DFT results

r2SCAN predicts that NbO<sub>5</sub>Ta (No. 62) has an atomic volume of 18 Å³ per atom.
r2SCAN gives Na<sub>4</sub>PrPu<sub>3</sub>S<sub>8</sub> (No. 166) an atomic volume of 24 Å³ per atom.
SevenNet-l3i5 (machine-learned potential) gives Hf3Pt (Pm-3n) an atomic volume of 20 Å³ per atom.
r2SCAN predicts that alumina (No. 160) ((0001) biaxial strain, ε = +3%) has an atomic volume of 9 Å³ per atom. Measurements on unstrained Al2O3 (R-3c) find a volume of 8.47 Å³/atom (diffraction).
r2SCAN+U gives Cs2PuI5Cl (Cm) an atomic volume of 47 Å³ per atom.
rVV10 predicts that vanadium aluminum carbide (No. 160) has an atomic volume of 12 Å³ per atom.
PET-MAD-S 1.6 (machine-learned potential) predicts that ordered Mg<sub>0.5</sub>Cd<sub>0.5</sub>O (No. 122) has an atomic volume of 14 Å³ per atom.
r2SCAN+U predicts that Na3LiCoTeO6 (C2) has an atomic volume of 11 Å³ per atom.
HSE06 gives Al<sub>4</sub>As<sub>7</sub>In<sub>4</sub>N (No. 160) (P = 3 GPa) an atomic volume of 23 Å³ per atom.
optB86b-vdW predicts that H<sub>6</sub>Mg<sub>2</sub>Sr (No. 123) (P = 12 GPa) has an atomic volume of 10 Å³ per atom.
r2SCAN gives Zn(OH)2·H2O (P1) an atomic volume of 10 Å³ per atom.
PBEsol gives Ba<sub>2</sub>HgP<sub>2</sub> (No. 36) an atomic volume of 29 Å³ per atom.
r2SCAN gives Hf3B2 (P4/mbm) an atomic volume of 15 Å³ per atom.
EAM (force field) predicts that Co<sub>4</sub>NiTa (No. 216) has an atomic volume of 12 Å³ per atom.
HSE06 predicts that monoclinic C<sub>5</sub>Nb<sub>6</sub> has an atomic volume of 12 Å³ per atom. Experiment gives C5Nb6 (C2/m) a volume of 12.00 Å³/atom (diffraction).
r2SCAN+U gives F<sub>5</sub>O<sub>7</sub>V<sub>6</sub> (No. 6) an atomic volume of 11 Å³ per atom.